{"compound": "Nb3MnFe8", "space_group": "R3m, #160", "method": "DFT-r2SCAN", "elastic shear modulus [GPa]": 97.9, "elastic modulus [GPa]": 247, "Poisson's ratio": 0.26, "ρ [g cm⁻³]": 8.06, "K [GPa]": 171, "AU": 0.09}
{"compound": "HfZrS", "space_group": "P3m1, #156", "method": "DFT-r2SCAN", "elastic shear modulus [GPa]": 60.5, "elastic modulus [GPa]": 158, "Poisson's ratio": 0.30, "ρ [g cm⁻³]": 8.43, "K [GPa]": 133, "AU": 1.9}
{"compound": "Ba2SrWO6", "space_group": "C2/m, #12", "method": "DFT-r2SCAN", "elastic shear modulus [GPa]": 37.8, "elastic modulus [GPa]": 102, "Poisson's ratio": 0.35, "ρ [g cm⁻³]": 6.73, "K [GPa]": 113, "AU": 1.4}
{"compound": "raspite (lead tungsten oxide)", "method": "DFT-r2SCAN", "elastic shear modulus [GPa]": 29.0, "elastic modulus [GPa]": 74.7, "Poisson's ratio": 0.29, "ρ [g cm⁻³]": 8.31, "K [GPa]": 56.3, "AU": 0.98, "observed": "density 8.5 g/cm³ (raspite); PbWO4 (I41/a): bulk modulus 66 GPa (powder, equation of state fitted to measured pressure-volume data)"}
{"compound": "ZnMn3Al8O16", "space_group": "P-4m2, #115", "method": "r2SCAN+U", "elastic shear modulus [GPa]": 90, "elastic modulus [GPa]": 235}
{"compound": "Ni(NH3)2C2O4", "space_group": "C2/m", "method": "r2SCAN+rVV10", "elastic shear modulus [GPa]": 10, "elastic modulus [GPa]": 27}
{"compound": "Ag2Cu9AuO6", "space_group": "P-3m1, #164", "method": "r2SCAN+U", "elastic shear modulus [GPa]": 7, "elastic modulus [GPa]": 20}
{"compound": "MgAl3", "space_group": "Pm-3m", "method": "DFT-r2SCAN", "elastic shear modulus [GPa]": 43, "elastic modulus [GPa]": 109}
{"compound": "η2-CuAl", "method": "DFT-r2SCAN", "elastic shear modulus [GPa]": 78.8, "elastic modulus [GPa]": 196, "Poisson's ratio": 0.24, "ρ [g cm⁻³]": 5.49, "K [GPa]": 126, "AU": 0.13, "observed": "Young's modulus 155 GPa, density 5.31 g/cm³ (η)"}
{"compound": "K4W2O6S2·3H2O", "space_group": "C2/c, #15", "method": "DFT-r2SCAN", "elastic shear modulus [GPa]": 8.9, "elastic modulus [GPa]": 23.7, "Poisson's ratio": 0.33, "ρ [g cm⁻³]": 3.24, "K [GPa]": 23.1, "AU": 0.47}
{"compound": "Ba12Au6Sb", "space_group": "Im-3, #204", "method": "DFT-r2SCAN", "elastic shear modulus [GPa]": 6.8, "elastic modulus [GPa]": 18.1, "Poisson's ratio": 0.33, "ρ [g cm⁻³]": 6.32, "K [GPa]": 17.8, "AU": 0.75}
{"compound": "Sc4RuCu2Ga", "space_group": "R-3m, #166", "method": "DFT-r2SCAN", "elastic shear modulus [GPa]": 50.1, "elastic modulus [GPa]": 130, "Poisson's ratio": 0.29, "ρ [g cm⁻³]": 5.75, "K [GPa]": 105, "AU": 0.27}